First-principles data

| Formula | Space group | Case | Method | Remark | Result | experimental value |
|---|---|---|---|---|---|---|
| In3Pt12Fe | P4/mmm | - | r2SCAN meta-GGA | - | formation energy from the elements -0.40 eV/atom | - |
| La5Si3O13(10-11) surface | P63/m | outermost layer half a layer of O, subsurface La, O, half a layer of O and LaSiO, from the bulk band edges | HSE06 hybrid DFT | - | surface ionization potential 2.86 eV | - |
| Ti2FeMnO6 | P1 | - | r2SCAN+U | - | high-frequency edge of the phonon DOS 741 cm⁻¹; maximum longitudinal phonon frequency at the Gamma point 739 cm⁻¹; phonon band centre 361 cm⁻¹; T_D derived from the average phonon frequency 692 K; maximum phonon gap 0 cm⁻¹; zero-point vibrational energy (ZPVE) 67.0 meV/atom | - |
| CO2 | Pa-3 | - | MACE-MPA-0+D3(BJ) (machine-learned potential) | without LO-TO splitting | highest phonon wavenumber at q = 0 (without LO–TO splitting) 2335 cm⁻¹ | CO2 (alpha-CO2 (cubic), Pa-3): highest zone-centre phonon 2344 cm⁻¹ (film, 65 K, infrared transmission spectroscopy) |
| V2RbBr8 | P-1 | - | r2SCAN+U+rVV10 | - | formation energy from the elements -1.04 eV/atom | - |
| Zr2Ta4C3P3 | C2/c | - | r2SCAN meta-GGA | - | density of states at the Fermi level 0.23 per eV per atom | - |
| Pd5Ni2 | C2/m | - | EAM (force field) | - | incompressibility 180 GPa | - |
| MgAl2Se4 | I-42m | +3% biaxial strain in the (001) plane, other dimensions held | DFT-LDA | - | strain energy E_s 13.64 meV/atom; mean in-plane normal stress in the tension-positive convention 2.936 GPa | - |
| BiAu4Y | F-43m | - | r2SCAN meta-GGA | - | partial DOS of Y 4d states at E_F per eV and Y atom 0.24; partial DOS of Au 5d states at E_F per eV and Au atom 0.019; partial DOS of Bi 6s states at E_F per eV and Bi atom 0.010; partial DOS of Bi 6p states at E_F per eV and Bi atom 0.20 | - |
| monoclinic Nb2Ca2O7 | - | at 600 K | r2SCAN meta-GGA | - | phonon frequency at 50% of cumulative κ_lat (grain size 100 nm) 68 cm⁻¹; phonon frequency at 90% of cumulative κ_lat (grain size 100 nm) 362 cm⁻¹ | - |
| CaSrNI | R3m | - | DFT (PBEsol) | - | static ε_r 15.3 | - |
| Cu5Rb3O4 | P21/c | - | r2SCAN meta-GGA | - | formation energy from the elements -0.94 eV/atom | - |